CuCrHfS$_4$ (copper chromium hafnium sulfide) [P2/m] by r²SCAN -> sizes of spin moments (with spin-orbit coupling, Cr) 2.74 μB
MnNi$_3$Na$_6$Sb$_2$O$_{12}$ [P2] by r2SCAN+U -> net magnetic moment 0.12 μB/atom
wurtzite BP by PET-OMAD-S (machine-learned potential) -> volume 11.6 Å³/atom; vs lab value: BP (F-43m): volume 11.77 Å³/atom (diffraction)
La-Au-Ga compound LaAuGa$_5$ [P4/mmm] by r²SCAN -> electrons per atom (filled shells, La 5d) 2.5, band centre from the Fermi level (filled shells, La 5d) -3.09 eV, electrons per atom (filled shells, La 4f) 0.2, band centre from the Fermi level (filled shells, La 4f) -1.29 eV, electrons per atom (filled shells, Au 5d) 9.4, band centre from the Fermi level (filled shells, Au 5d) -5.99 eV
Na$_2$CaVO$_9$P$_2$ [Pnma] by r2SCAN+U -> rms displacement along one axis at 298 K (Na) 0.111 Å, rms displacement along one axis at 298 K (Ca) 0.086 Å, rms displacement along one axis at 298 K (V) 0.067 Å, rms displacement along one axis at 298 K (P) 0.065 Å, rms displacement along one axis at 298 K (O) 0.089 Å
R-3m Bi(01-12) on I4/mmm Li2CN2(101) by r2SCAN+rVV10 -> shortest distance across 3.17 Å, interface dipole 0.562 eV
K4MnF6 [R-3c] by r2SCAN+U -> mean spins with what they induce (Mn) 5 μB
Ca5MgZn [P4/mmm] by r²SCAN -> magnetisation 0.045 T, spin polarisation at Fermi level -33 %